DFT results

Compound & Space group & Case & Functional & Result & lab value \\
\hline
O₃TiV & R3c & - & r2SCAN+U & largest atomic moment 1.96 μB; magnetisation 0.00 T; lead of parallel spins over the best other order -57.9 meV per magnetic atom & - \\
Sr2CuWO6 & I4/m & - & PBE & largest atomic moment 0.59 μB; magnetisation 0.00 T; lead of parallel spins over the best other order -15 meV per magnetic atom & ordered moment = 0.57 μB (for Cu, at 3 K, by neutron diffraction, on a powder) \\
AlGaP₂ & P3m1 & -2% biaxial strain in the (0001) plane & PBEsol & shear modulus (Hill average) 48.31 GPa; Young's modulus (Hill average) 124.2 GPa; elastic constant C11 170.3 GPa; elastic constant C12 68.62 GPa; elastic constant C13 49.02 GPa & - \\
Ge₃I₅TeTl & Pm & - & optB86b-vdW & formation energy -0.29 eV/atom & - \\
LiMgNiSb & F-43m & - & r2SCAN & density 5.70 g/cm³; energy above competing phases 157 meV/atom; cohesive energy 2.99 eV/atom; states at Fermi level 0.10 per eV per atom & - \\
AuBe₂N & P3m1 & - & r2SCAN & density 9.44 g/cm³; energy above competing phases 126 meV/atom; cohesive energy 4.63 eV/atom; states at Fermi level 0.09 per eV per atom & - \\
LiSrSb & Pnma & - & HSE06 & computed least direct gap 1.17 eV & - \\
CaIn₂Si₂ & P4mm & +1% uniaxial strain along [001] & PBEsol & mean transverse strain -0.186 % & - \\